Computed values

CuNb2PS2 (space group P6_3mc) by r2SCAN => theoretical density 5.87 g/cm³, cohesive energy 5.35 eV atom⁻¹, N(E_F) 0.19 per eV per atom
LaAg (space group Pm-3m) by PBEsol => C44 23.79 GPa, ν_VRH 0.389, longitudinal wave speed c_L in a polycrystal 3.130 km/s, speed of sound (shear waves, polycrystal) 1.334 km/s, Debye temperature from elastic constants 150.8 K [experiment: C44 = 20.9 GPa (270 K, elastic constant measurement), Debye temperature = 125 K (cubic, calorimetric)]
K3NaFeCl6 (space group P21/m) by r2SCAN+U+rVV10 => theoretical density 1.50 g/cm³, formation energy with respect to competing phases 134 meV per atom [experiment: K3NaFeCl6 (rinneite, R-3c): density = 2.347 g/cm³]
YPt2Sn (space group Fm-3m) by LAK => lowest optical phonon frequency at Γ (imaginary shown as negative) 26.51 1/cm
copper indium selenide (space group R-3m) by PET-OMAD-S (machine-learned potential) => lowest optical phonon frequency at Γ (imaginary shown as negative) 61.65 1/cm
ZnCo(SeO3)2 (space group C2) by r2SCAN+U => ΔH_f -1.15 eV atom⁻¹
NiPtO2 (space group R-3m), double counting: fixed, kelvin: 600 by PBEsol+DMFT at 600 K with a fixed double counting => relative DMFT spectral weight of the magnetic ions at the poorer gap edge (taken as 0 for no gap or a gap set by a wide band) 0.0 %
YPtCu4 (space group F-43m) by r2SCAN => ΔH_f -0.41 eV atom⁻¹
Hf2NiP (space group Amm2) by PBEsol => ρ(300 K) for 8 nm × 8 nm wire 40.5 uOhm cm
ordered K0.6Na0.4MnO2 (space group Pmmn) by r2SCAN+U+rVV10 => calculated minimum direct energy gap 2.28 eV
cesium metatitanate (space group Cmcm) by r2SCAN => theoretical density 4.28 g/cm³, formation energy with respect to competing phases 13 meV per atom, cohesive energy 5.03 eV atom⁻¹
cuprostibite (dicopper antimonide), zinc substitutional on copper (9-fold site), 1/16 substitution by PBEsol => lattice constant a 3.988 Å, c-axis length 6.016 Å, doped-site bond distance d_avg, averaged over the 9 nearest neighbours 2.713 Å, volume change per atom 1.419 %
CuHgSCl (space group P2/m) by r2SCAN+rVV10 => mean atomic volume 21.4 Å^3/atom [experiment: CuHgSCl (Pbam): volume = 22.36 Å³/atom (diffraction)]
PtSnS (space group R3) by r2SCAN+rVV10 => mean atomic volume 19.3 Å^3/atom
LiHgI (space group Cmcm) by r2SCAN+rVV10 => theoretical density 6.79 g/cm³, cohesive energy 2.13 eV atom⁻¹, N(E_F) 0.07 per eV per atom
MgV2O5 (space group Cmcm) by r2SCAN+U+rVV10 => mean atomic volume 12.5 Å^3/atom
HfZrS4 (space group C2/m), sheet, 2 layers by PBE+D3(BJ) => energy of cleavage 0.42 J/m²
K2TaNbO6 (space group Fm-3m) by PBEsol => mean electronic dielectric constant ε_∞ 6.003, long-wavelength index of refraction (isotropic average) 2.450, birefringence Δn (n_e − n_o) 0.000 [experiment: KTa0.5Nb0.5O3 (alloy): refractive index = 2.275 (film, at 488 nm)]
Ba2FeO4 (space group P2_1/c), u: 10.0, double counting: following, kelvin: 600 by PBEsol+DMFT at 600 K with U = 10 eV, paramagnetic => DMFT gap in the paramagnetic phase 0.9 eV, largest screened local moment along one axis from paramagnetic DMFT 3.8 μB, maximum root-mean-square z component of the instantaneous local moment in DMFT 3.90 μB
zinc-blende boron monophosphide by an independent-particle absorption spectrum (r2SCAN, shifted to HSE06's gap) => ε_∞ (IPA) 8.02, IPA birefringence Δn(0) in the static limit 0.000, index of refraction n(λ → ∞) at the independent-particle level 2.83, spread in the absorption edge across light polarizations 0.00 eV, calculated absorption onset offset E_onset − E_g 2.38 eV [experiment: electronic permittivity = 8.2 (zinc-blende), refractive index = 2.98 (single crystal, Brewster angle at 778 nm)]
indium antimonate (space group Cmmm) by DD-RSH-CAM with spin-orbit coupling => calculated bandgap energy 3.89 eV
ordered In0.5Al0.5N (space group R3m) by PBEsol => mean atomic volume 12.9 Å^3/atom
Sc2RuB6 (space group P6/mmm) by PBE => ΔH_f -0.64 eV atom⁻¹
HfBeAs (space group P4/nmm) by r2SCAN => theoretical density 9.46 g/cm³, cohesive energy 4.71 eV atom⁻¹, N(E_F) 0.402 per eV per atom
Y5Ru2(0 0 1) surface (space group C2/c), d_slab = 10.7 Å by PET-OMat-S (machine-learned potential) => γ_surf 1.16 J/m²
SrAl4S7 (space group P6_3) by r2SCAN => TDDFT reflectance at 58.4 nm 5.8 %, TDDFT reflectance at 30.4 nm 0.30 %, TD-DFT optical penetration depth δ_p at λ = 58.4 nm 19.5 nm, TD-DFT optical penetration depth δ_p at λ = 30.4 nm 135.5 nm, absorption length ratio L_abs(30.4 nm)/L_abs(58.4 nm) 6.9
LuRh2Ge2 (space group I4/mmm) by r2SCAN => magnetic moment per atom 0.00 μ_B/atom
SiO2 zeolite TON with 0 bridging CH2 groups by PBE-D3 => ε_s 3.62, E_b(H2O) 32.9 kJ mol⁻¹, theoretical density 1.98 g/cm³
rubidium metazirconate (space group Cmcm) by r2SCAN => magnetic moment per atom 0.00 μ_B/atom
ordered Zr0.5Ti0.5WN2 (space group I-4m2) by SCAN (remark: doubtful: it includes the strain energy of another functional's geometry) => ΔH_f -0.84 eV atom⁻¹
cubic cesium trichlorostannate (space group Pm-3m) by DD-r2SCANH with spin-orbit coupling => calculated bandgap energy 1.14 eV [experiment: optical gap = 2.83 eV (at room temperature, by diffuse reflectance, on a powder)]
Ta3C2N (space group R32) by MACE-MPA-0 (machine-learned potential) => ΔH_f -0.50 eV atom⁻¹